DFT results

Compound, Space group, System, Functional, Remark, Result, lab value
RbMg2Cd2Sb3, Pmmm, -, r2SCAN+rVV10, -, c-axis hole effective mass 0.25 m_e; effective mass of holes in the a direction 1.1 m_e; effective hole mass parallel to b 1.2 m_e, -
Ni4ZnAl3, P4/mmm, "(110) surface, 4.0 Å film", HSE06, doubtful: it includes the strain energy of another functional's geometry, surface formation energy 1.7 J m⁻², -
rhombohedral CaPdGaSn, R3m, -, r2SCAN, -, average Bader volume per Ca atom 15.1 Å³; average Bader volume per Pd atom 24.8 Å³; average Bader volume per Ga atom 20.2 Å³; average Bader volume per Sn atom 31.1 Å³, -
Tc on amorphous ZrO2, -, -, r2SCAN with HSE06 band edges, a learned potential made the glass; doubtful, p-type SBH 3.656 eV, -
P6222 CrSi2(10-10) on I-42d AgInTe2(001), -, -, r2SCAN+rVV10, -, shortest distance across the interface 2.46 Å, -
monoclinic SrAg3Sb2, C2/m, -, r2SCAN, -, formation enthalpy -0.4 eV/atom, -
monoclinic Ca2AlVO6, C2/m, -, r2SCAN, -, average Bader volume per Ca atom 11.0 Å³; average Bader volume per Al atom 3.1 Å³; average Bader volume per V atom 6.0 Å³; average Bader volume per O atom 11.9 Å³, -
tetragonal Sr2NiRh3As4, P-4m2, -, r2SCAN, -, width of the hyperbolic region 0.00 eV; avg. Im ε_inter for λ from 800 to 2500 nm 31, -
MnCoIrSn, F-43m, -, r2SCAN with spin–orbit coupling, -, orbital moment of Mn for a-axis magnetisation 0.040 μ_B; orbital moment of Co for a-axis magnetisation 0.024 μ_B; orbital moment of Ir for a-axis magnetisation -0.035 μ_B, -
SnBiAs2, R-3m, -, r2SCAN+rVV10, -, density of states at the Fermi energy including spin-orbit interaction 0.53 per eV per atom, -
trigonal Ga2AlN2As, P3m1, pressure: 4 GPa, PET-MAD-S 1.6 (machine-learned potential), -, mean atomic volume 14 Å³ per atom, -
rhombohedral MgIn2N2, R-3m, -, HSE06, -, "computed smallest direct band-gap energy E_g,dir 1.12 eV", -
monoclinic BiB3O6 (bismuth triborate), C2, -, r2SCAN+rVV10, -, G 38 GPa; tensile modulus 92 GPa, -
monoclinic WSi2O6, C2/c, -, r2SCAN+U, -, zz component of the W electric-field-gradient tensor in its principal axis system -30.1 ×10²¹ V/m²; EFG asymmetry parameter η at the W site 0.18; zz component of the Si electric-field-gradient tensor in its principal axis system 2.98 ×10²¹ V/m²; EFG asymmetry parameter η at the Si site 0.41, -
Fe4CoPdAu2, I4/mmm, -, PBEsol, -, formation enthalpy 0.1 eV/atom, -
monoclinic ordered In0.2Al0.8P0.4Sb0.6, Cm, -, PBEsol, -, formation enthalpy -0.2 eV/atom, -
triclinic KHg2Br4, P1, -, r2SCAN+rVV10, -, mean atomic volume 33 Å³ per atom, -
MgAl2C2 (10-11) [P-3m1]/SnO2 (110) [P42/mnm], -, -, r2SCAN+rVV10 with HSE06 band edges, -, valence band offset of MgAl2C2 with respect to SnO2 3.51 eV; conduction band offset of MgAl2C2 with respect to SnO2 3.18 eV, -
rhombohedral RbIBr2 (rubidium dibromoiodide), R-3m, -, PBEsol, -, hole effective mass (harmonic mean over directions) 1.875 m_e; elastic stiffness coefficient c11 8.00 GPa; elastic stiffness coefficient c12 6.64 GPa; elastic stiffness coefficient c13 7.10 GPa; elastic stiffness coefficient c33 14.95 GPa, -
monoclinic Y2Bi2O, C2/m, -, r2SCAN+rVV10, -, bulk modulus K 58 GPa, -
CaAlPaO5, C2/c, -, r2SCAN, -, 3p orbital population per Al atom (occupied states) 0.7; centre of gravity of the occupied Al 3p states with respect to the top of the valence band -2.78 eV; 6d orbital population per Pa atom (occupied states) 1.6; centre of gravity of the occupied Pa 6d states with respect to the top of the valence band -2.87 eV; 5f orbital population per Pa atom (occupied states) 1.5; centre of gravity of the occupied Pa 5f states with respect to the top of the valence band -1.54 eV, -
rhombohedral Ti6Zn7, R-3m, -, MACE-MPA-0 (machine-learned potential), -, elastic stiffness coefficient c44 47.52 GPa; highest Γ-point phonon frequency of the simulation cell 262.6 cm⁻¹; isotropic Poisson ratio (VRH) 0.304; longitudinal sound velocity v_l (polycrystalline) 5.220 km/s; polycrystalline transverse sound velocity 2.768 km/s; Debye temperature (elastic) 369.3 K, -
cubic Rb2KInH6, Fm-3m, -, r2SCAN with spin–orbit coupling, -, hole-band spin splitting 0.00 meV; linear spin-splitting coefficient for holes 0.00 eV Å; CB spin splitting 0.00 meV; coefficient α of the linear-in-k spin splitting in the conduction band 0.00 eV Å, -
ScIn2N3, P-3m1, -1.5% biaxial strain in the (0001) plane, MS2, -, mean atomic volume 12 Å³ per atom, -
rhombohedral SrCa8Pd6, R-3, -, r2SCAN, -, Pd NQCC (absolute value) 34.4 MHz; highest Pd NQR frequency 10.1 MHz, -
orthorhombic NbW2Pt2Al4, C222, -, HSE06, -, computed bandgap 0.0 eV, -
tetragonal AgZnAsO4, I-4, -, r2SCAN, -, bulk modulus K 47 GPa, -
orthorhombic Sc2W3O12 (scandium tungstate), Pbcn, -, r2SCAN, -, mean atomic volume 18 Å³ per atom, "volume = 18.16 Å³/atom (300 K, diffraction)"
monoclinic Pd5Si, C2/m, -, r2SCAN, -, G 46.7 GPa; tensile modulus 129 GPa; Poisson's ratio ν 0.38; volumetric mass density 10.7 g/cc; K 175 GPa; universal anisotropy index A^U 1.0, "Pd5Si (monoclinic, P21): density = 10.76 g/cm³ (calculated from X-ray cell)"
Ba6RhAs2Cl3, C2/m, -, r2SCAN+rVV10, -, average QTAIM charge of Ba 1.31 e; average QTAIM charge of Rh -1.58 e; average QTAIM charge of As -1.83 e; average QTAIM charge of Cl -0.88 e, -
Sr8Ga2Al, C2/m, -, r2SCAN, -, product of resistivity and electron mean free path along the least favourable axis 191 ×10⁻¹⁶ Ω m²; transport spin polarization 96 %, -
monoclinic GaSbS2, P2/c, -, PBEsol, -, mean atomic volume 21 Å³ per atom, -